At the HSE06 with spin–orbit coupling level, holes in MgCdSe2 [P-4m2] shows a thermopower S with 1e+18 carriers/cm³ at 900 K of 719 uV/K, a thermopower S with 1e+19 carriers/cm³ at 900 K of 521 uV/K, a thermopower S with 1e+20 carriers/cm³ at 900 K of 327 uV/K and a thermopower S with 1e+21 carriers/cm³ at 900 K of 158 uV/K.

According to r2SCAN+rVV10, Tl2InI5 [Cm] has a principal component of the electric field gradient at the indium site of 3.73 ×10²¹ V/m², an In quadrupolar asymmetry parameter ηQ of 0.13, a modulus of the indium nuclear quadrupole coupling e²Qq/h of 69.6 MHz and a max. NQR freq. (In) of 11.6 MHz.

According to DFT-r2SCAN, ScZrZn17 [R3m] has an ωp of 3.87 eV, a root-mean-square Fermi velocity of 6.42 ×10⁵ m/s, a ρ0λ product of 22.1 ×10⁻¹⁶ Ω m², a minimum plasma energy ħω_p of 3.81 eV, a Drude plasma energy (maximum over directions) of 4.00 eV and an electrical resistivity times electron mean free path (ρ·λ) for transport along the best axis of 21.8 ×10⁻¹⁶ Ω m².

At the r2SCAN+rVV10 level, InTi4Te8 [R-3m] shows an average volume per atom of 29.7 Å3/atom.

According to DFT-r2SCAN, a (111)-oriented antifluorite dimagnesium germanide surface [Fm-3m] (top layer Mg, then Ge) has a mean in-plane tensile surface stress of 0.6 N/m.

At the r2SCAN+rVV10 level, Be2(BO3)(OH)·H2O [P1] (at 300 K) shows a percentage ratio of third-order to harmonic forces under classical thermal sampling of 16, a Γ_4ph as a percentage of Γ_total for heat-carrying phonons of 18 and a wave-like tunneling share of κL in percent of 5.

According to DFT-r2SCAN, NaSb3F10 [P63] has an E above hull of 0.0 meV/atom, a cohesive energy of 3.84 eV atom⁻¹, a ρ_calc of 4.29 g/cm^3 and an energy of formation including the spin-orbit interaction of -2.576 eV atom⁻¹. When it is measured, the density is 4.23 g/cm³ (measured density).

At the r2SCAN+U level, NiSb2O6 [P321] shows a computed energy gap of 0.92 eV. When NiSb2O6 (tetragonal trirutile, P42/mnm) is measured, the band gap is 3.2 eV (powder, nanostructure, UV-vis absorption).

According to DFT-PBEsol, Sc2Pt4Zn3 [C2/m] has an average volume per atom of 15.2 Å3/atom.

At the r2SCAN+rVV10 shifted to the HSE06 gap level, K3NpTi2Te6 [C2/m] shows a computed absorption threshold measured from the band-gap energy of 0.47 eV, a direct absorption onset at α = 10 μm⁻¹ of 1.46 eV, a direct contribution to the absorption coefficient at 589 nm of 18 per μm and a limiting efficiency of a 0.5-micrometre-thick solar cell based on the direct absorption spectrum of 18.1 %.

According to DFT-r2SCAN, MgZrCoPt [F-43m] has a N(EF) of 0.35 per eV per atom.

At the DFT-r2SCAN level, LaYNi2Si4 [Amm2] shows a CIELAB lightness L* of 75, a redness (a*) of 1, a b* of 2 and a CIELAB chroma C* of 3.

At the r2SCAN+rVV10 with HSE06 band edges level, the Co2MnSi(110) [Fm-3m]/Sr3SiO(100) [Pnma] interface (remark: this method failed a lab check: a barrier's change between two metals on one substrate) shows a Schottky barrier to the conduction band of 0.82 eV and a Schottky barrier to the valence band of -0.14 eV.

At the DFT-r2SCAN level, TiPdAs [P-62m] shows an ωp of 0.83 eV, a root-mean-square Fermi velocity of 1.87 ×10⁵ m/s, a ρ0λ product of 162 ×10⁻¹⁶ Ω m², a minimum plasma energy ħω_p of 0.75 eV, a Drude plasma energy (maximum over directions) of 0.87 eV and an electrical resistivity times electron mean free path (ρ·λ) for transport along the best axis of 143 ×10⁻¹⁶ Ω m².

At the DFT-PBEsol level, Pb2SnS3 [Immm] (+1.5% biaxial strain in the (010) plane) shows an average volume per atom of 25.7 Å3/atom.

According to r2SCAN+rVV10, K4GeSiSe6 [P1] has a principal component of the electric field gradient at the germanium site of -7.80 ×10²¹ V/m², a Ge quadrupolar asymmetry parameter ηQ of 0.79, a modulus of the germanium nuclear quadrupole coupling e²Qq/h of 36.9 MHz, a max. NQR freq. (Ge) of 5.83 MHz, a principal component of the electric field gradient at the silicon site of -2.95 ×10²¹ V/m² and a Si quadrupolar asymmetry parameter ηQ of 0.91.